Simulation summary

Compound	Symmetry	System	Functional	Remark	Result	experimental value
Pt10CoNi	P2/m	-	GGA-PBEsol	not the ground state	ΔH$_f$ 0.04 eV/atom	-
FeLaP$_2$	P4/nmm	-	r²SCAN + SOC	-	magnetocrystalline anisotropy K 0.62 MJ/m³; MCA energy 0.29 meV per magnetic atom	-
BiBa$_2$Te	Cmcm	-	r²SCAN+rVV10	-	Te 5s PDOS per atom integrated over occupied states 1.9; centroid of the occupied Te 5s PDOS (E$_F$ = 0) -10.96 eV; Te 5p PDOS per atom integrated over occupied states 5.4; centroid of the occupied Te 5p PDOS (E$_F$ = 0) -2.65 eV	-
BrCl	Cmcm	electrons	HSE06 + SOC	-	S at carrier concentration 1e+18 cm⁻³ and T = 600 K -802 μV K⁻¹; S at carrier concentration 1e+19 cm⁻³ and T = 600 K -603 μV K⁻¹; S at carrier concentration 1e+20 cm⁻³ and T = 600 K -406 μV K⁻¹; S at carrier concentration 1e+21 cm⁻³ and T = 600 K -220 μV K⁻¹	-
LaIrPO	P4/nmm	-	r²SCAN	-	wavelength of the reflectance dip 620 nm; dip reflectance 29 %	-
Zn$_2$HgS$_3$	Fdd2	zinc vacancy (V$_{Zn}$), site 8a at 0 0 0.5, in the growth that favours it most	r²SCAN with HSE06 band edges	further charges may be stable	E$_f$(q = +4, E$_F$ = E$_{VBM}$) 1.07 eV; E$_f$(q = +2, E$_F$ = E$_{VBM}$) 1.10 eV; E$_f$(q = +1, E$_F$ = E$_{VBM}$) 1.96 eV; E$_f$(q = 0, E$_F$ = E$_{VBM}$) 2.09 eV; E$_f$(q = -2, E$_F$ = E$_{VBM}$) 3.56 eV	-
CuRuY$_3$	Pmmn	-	r²SCAN	-	ΔH$_f$ -0.22 eV/atom	-
yttrium orthoferrite	P4mm	-	r²SCAN	not the ground state	V/N 12.9 A^3/atom	YFeO3 (Pnma): volume 11.19 Å³/atom (diffraction)
BaVO$_6$As	P2$_1$/c	-	r²SCAN	-	one-dimensional r.m.s. amplitude of vibration of barium atoms at 298 K 0.101 angstrom; one-dimensional r.m.s. amplitude of vibration of vanadium atoms at 298 K 0.083 angstrom; one-dimensional r.m.s. amplitude of vibration of arsenic atoms at 298 K 0.085 angstrom; one-dimensional r.m.s. amplitude of vibration of oxygen atoms at 298 K 0.113 angstrom	-
PdTiGe	Pnma	(100) face, top layer Ti, then Pd	r²SCAN	-	isotropic surface stress f (tensile positive) -2.0 N/m	-
Os$_2$Lu$_2$Si$_2$C	C2/m	-	r²SCAN	-	real permittivity ε′ at 633 nm 6.5; imaginary permittivity ε″ at 633 nm 16	-
ZnPt$_2$ScCa	I-4m2	-	GGA-PBEsol	-	ΔH$_f$ -0.86 eV/atom	-
NbVAu	Fmm2	-	r²SCAN	-	⟨V$_{Bader}$⟩(Nb) 16.5 Å³; ⟨V$_{Bader}$⟩(V) 12.7 Å³; ⟨V$_{Bader}$⟩(Au) 19.8 Å³	-
Be$_x$Zn$_{1-x}$SiN$_2$ (x = 0.5)	Pna2$_1$	random mixed crystal	HSE	-	calculated energy gap including spin-orbit interaction 6.02 eV; calculated direct band gap 6.14 eV; calculated band-gap bowing 1.84 eV	-
zircon-type yttrium orthovanadate	-	p-type conduction	r²SCAN + SOC	-	S at carrier concentration 1e+18 cm⁻³ and T = 300 K 714 μV K⁻¹; S at carrier concentration 1e+19 cm⁻³ and T = 300 K 516 μV K⁻¹; S at carrier concentration 1e+20 cm⁻³ and T = 300 K 320 μV K⁻¹; S at carrier concentration 1e+21 cm⁻³ and T = 300 K 142 μV K⁻¹	-
ZnBaF$_6$	R-3m	-	r²SCAN	-	mean Bader effective charge Q$_B$ of Ba 1.79 e; mean Bader effective charge Q$_B$ of Zn 1.83 e; mean Bader effective charge Q$_B$ of F -0.60 e	-
GaAuFr	Cmce	-	r²SCAN	-	reflectivity (450 nm) 41 %; reflectivity (550 nm) 46 %; reflectivity (633 nm) 41 %; reflectivity (650 nm) 40 %	-
Ba3Pt2Te	P63/mmc	-	r²SCAN+rVV10	-	density 7.28 g/cc; formation energy with respect to competing phases 135 meV atom⁻¹; cohesive energy per atom 4.71 eV/atom	-
RuMnLi$_3$O$_6$	C2	-	r²SCAN+U	-	calculated direct band gap 2.04 eV	-
Ga$_4$Pd$_2$RhLa	R-3m	-	r²SCAN	-	free-carrier plasma energy without interband screening 4.40 eV; lowest bare plasma energy over all polarisations 2.69 eV; lowest plasmon energy 13.96 eV; localised surface plasmon Q factor (−ε$_1$/ε$_2$) for 633 nm light 0.09; solar absorptivity of the opaque material 42 %; visible light transmission (VLT) through a 10 nm film 31 %	-
CuLaGe	I4$_1$md	-	r²SCAN	-	V/N 22.0 A^3/atom	-
rock-salt barium polonide	-	-	PBEsol, with HSE06's band energies	-	acoustic-phonon share of the inverse hole mobility 1/μ$_h$ (nearest 5%) 0.00 %; hole transport lifetime τ$_{tr}$ 16 fs; hole mobility along the highest-mobility axis (full matrix elements) 71 cm²/Vs; abs(S) at n$_h$ = 10¹⁸ cm⁻³ (same model) 420 μV K⁻¹; hole density-of-states effective mass (HSE06 bands) 0.59 m₀; hole weighted mobility μ$_w$ (mobility × DOS mass^(3/2)) 32 cm²/Vs	-
Fe$_2$KRbS$_4$	C2	-	r²SCAN+rVV10	-	hull distance 3 meV atom⁻¹; cohesive energy per atom 4.03 eV/atom; density 3.01 g/cc	-
MoTl$_2$NaF$_6$	Fm-3m	-	r²SCAN+U	-	volume magnetization μ$_{0M}$ 0.22 T	-